Calculated properties

SG4 gives triclinic La3LuS4TeSe (#1) a V/N of 31.4 A^3/atom.
r²SCAN+U+rVV10 gives Cs3Mo2Cl9 (P63/mmc) a V/N of 29.2 A^3/atom. Experiment gives it a volume of 29.07 Å³/atom (diffraction).
Stillinger-Weber (force field) gives orthorhombic CdZnHg2STe3 (#38) (-0.8% equibiaxial strain in (001)) a V/N of 29.8 A^3/atom.
r²SCAN+rVV10 predicts that Na4CP2O7·2H2O (P-4) has a V/N of 11.1 A^3/atom. Experiment gives it a volume of 11.65 Å³/atom (diffraction).